Within r2SCAN+U, monoclinic Y$_{2}$CuTiO$_{6}$ [No. 11] is found to have a largest atomic moment of 0.63 μB, a magnetisation of 0.00 T and a lead of parallel spins over the best other order of -7 meV per magnetic atom. Within r2SCAN+U, clinopyroxene MgFeSi2O6 [C2/c] is found to have a largest atomic moment of 3.48 μB, a magnetisation of 0.00 T and a lead of parallel spins over the best other order of -2 meV per magnetic atom. Within DFT-r2SCAN, tetragonal Na$_{2}$Fe$_{2}$OSe$_{2}$ [No. 139] is found to have a largest atomic moment of 3.22 μB, a magnetisation of 0.00 T and a lead of parallel spins over the best other order of -33 meV per magnetic atom. As measured, Na2Fe2OSe2 (I4/mmm) has an ordered moment of 3 μB (powder, for Fe, 57Fe Mössbauer hyperfine field extrapolated to 0 K). CeCrOsO6 [Pna21] was studied in r2SCAN+U, where its largest atomic moment equals 2.25 μB and its magnetisation equals 0.00 T. Within r2SCAN+U+rVV10, trigonal RbNiWCl$_{6}$ [No. 149] (remark: the magnetic order is undecided) is found to have a largest atomic moment of 1.92 μB, a magnetisation of 0.05 T and a lead of parallel spins over the best other order of -19 meV per magnetic atom. Within DFT-r2SCAN, monoclinic NaPb$_{2}$PdF$_{11}$ [No. 8] is found to have a largest atomic moment of 1.34 μB, a magnetisation of 0.00 T and a lead of parallel spins over the best other order of -40 meV per magnetic atom. Within DFT-r2SCAN, tetragonal CaMnSb$_{2}$ [No. 129] is found to have a largest atomic moment of 4.11 μB, a magnetisation of 0.00 T, a size of the spin polarisation at Fermi level of 0.0 % and a lead of parallel spins over the best other order of -314 meV per magnetic atom. Ni2OF3 [Amm2] was studied in r2SCAN+U, where its largest atomic moment equals 1.81 μB, its magnetisation equals 0.00 T and its lead of parallel spins over the best other order equals -20 meV per magnetic atom. Within r2SCAN+U, triclinic CsFeO$_{4}$ [No. 2] (remark: the magnetic order is undecided) is found to have a largest atomic moment of 3.95 μB, a magnetisation of 0.00 T and a lead of parallel spins over the best other order of -30 meV per magnetic atom. ZnMnF6 [R-3] was studied in r2SCAN+U, where its largest atomic moment equals 2.51 μB, its magnetisation equals 0.37 T and its lead of parallel spins over the best other order equals 1 meV per magnetic atom. Measurements on ZnMnF6 (R-3) find a saturation moment per atom of 0.359 μB (LiSbF6 type, 4.2 K, magnetization vs 1/H). Within DFT-PBE, cubic Fe$_{3}$Ru$_{4}$Ge [No. 229] is found to have a largest atomic moment of 2.72 μB, a magnetisation of 0.00 T, a size of the spin polarisation at Fermi level of 0.0 % and a lead of parallel spins over the best other order of -84 meV per magnetic atom. orthorhombic Na$_{5}$Mn$_{6}$Sb$_{4}$As$_{2}$ [No. 35] was studied in DFT-r2SCAN, where its largest atomic moment equals 4.00 μB, its magnetisation equals 0.00 T, its size of the spin polarisation at Fermi level equals 0.0 % and its lead of parallel spins over the best other order equals -279 meV per magnetic atom. Eu3In2C2 [I4/mmm] was studied in DFT-r2SCAN, where its largest atomic moment equals 6.73 μB, its magnetisation equals 1.46 T, its size of the spin polarisation at Fermi level equals 49 % and its lead of parallel spins over the best other order equals 7 meV per magnetic atom. orthorhombic FeNbBr$_{8}$ [No. 63] was studied in r2SCAN+rVV10, where its largest atomic moment equals 3.73 μB, its magnetisation equals 0.00 T and its lead of parallel spins over the best other order equals -16 meV per magnetic atom. hexagonal EuAuSi [No. 187] was studied in DFT-r2SCAN, where its largest atomic moment equals 6.77 μB, its magnetisation equals 0.00 T, its size of the spin polarisation at Fermi level equals 0.0 % and its lead of parallel spins over the best other order equals -1 meV per magnetic atom. Within DFT-r2SCAN, monoclinic LiAgCoF$_{6}$ [No. 15] is found to have a largest atomic moment of 0.50 μB and a magnetisation of 0.00 T.